Calculated properties

r2SCAN+SOC predicts that MnNi2 (C2/m) has a spin part of the magnetisation of 1.68 T. MACE-MPA-0 (machine-learned potential) gives BaAuGe3 (I4mm) a lowest zone-center optical phonon frequency (negative if imaginary) of 68.24 1/cm. optB86b-vdW predicts that orthorhombic W2Si (No. 70) has a calculated band gap of 0.00 eV. As measured, Mg (P63/mmc) has a resistivity of 4.45 μΩ cm (hcp, polycrystal, 293 K). DFT-r2SCAN gives hexagonal close-packed magnesium metal an electron-phonon resistivity at 300 K of 4.1 μΩ·cm. r2SCAN with HSE06 band edges predicts that a lutetium interstitial in fergusonite lutetium niobate (in the growth regime where the defect forms most readily) has an E_form at the VBM (q = +3) of -5.72 eV, an E_form at the VBM (q = +2) of -2.30 eV, an E_form at the VBM (q = +1) of 1.51 eV and an E_form at the VBM (q = 0) of 5.34 eV. r2SCAN+rVV10 gives rhombohedral Ta3VSe8 (No. 166) a K0 of 37 GPa. DFT-r2SCAN gives tetragonal ScZrCr4 (No. 119) a crystallographic density Dx of 5.54 g/cm^3. DFT-r2SCAN predicts that orthorhombic Cu5Au6Zn (No. 71) has a 3d-projected electron count per Cu site in the occupied bands of 9.8, an EF-referenced center of mass of the occupied Cu 3d partial DOS of -2.56 eV, a 5d-projected electron count per Au site in the occupied bands of 9.8, an EF-referenced center of mass of the occupied Au 5d partial DOS of -4.92 eV, a 3d-projected electron count per Zn site in the occupied bands of 10 and an EF-referenced center of mass of the occupied Zn 3d partial DOS of -7.84 eV. r2SCAN+rVV10 predicts that TiNbSe4 (P2/m) has an average volume of titanium atoms by Bader partitioning of 9.6 Å3, an average volume of niobium atoms by Bader partitioning of 13.3 Å3 and an average volume of selenium atoms by Bader partitioning of 27.4 Å3. DFT-r2SCAN gives Zr on Al's site in amorphous AlN (mean over sites, Fermi level at the valence band's top, against ω-Zr and fcc Al) (remark: the same calculation in HSE06 failed its lab check in oxides; a learned potential made the glass) a formation energy in charge state +1 of -1.02 eV, a formation energy in charge state 0 of 1.28 eV and a formation energy in charge state -1 of 3.84 eV. DFT-r2SCAN gives a (111) slab of cubic NaPd3B (No. 221) a surface energy per unit area of 1.37 J m-2. r2SCAN+rVV10 gives δ-GeS2 (I41/acd) a one-dimensional rms displacement of Ge atoms at 298 K of 0.110 Å and a one-dimensional rms displacement of S atoms at 298 K of 0.130 Å. DFT-HSE06 predicts that Pt on Si's site next to a vacancy of Si in diamond cubic Si (Fd-3m) has a total magnetic moment in charge state -2 of 0 μB. Measurements on Bi2Se2Te (R-3m) find a volume of 29.43 Å³/atom (diffraction). r2SCAN+D3(BJ) predicts that monoclinic Bi2Se2Te (No. 12) has a volume per atom of 30.9 Å³ per atom. DFT (LDA) predicts that monoclinic HfPt2S2Se4 (No. 12) has a calculated lowest direct band-gap energy E_dir of 0.907 eV. DFT-r2SCAN predicts that the 99Ru Mössbauer spectrum of ScRu2Al (P4/mmm) has a Ru Mössbauer isomer shift with respect to ruthenium metal of -0.30 mm/s, an e²qQ for Ru of 0.31 mm/s, a principal component of the electric field gradient at the ruthenium site of 4.03 ×10²¹ V/m² and an EFG asymmetry (Ru) of 0.99.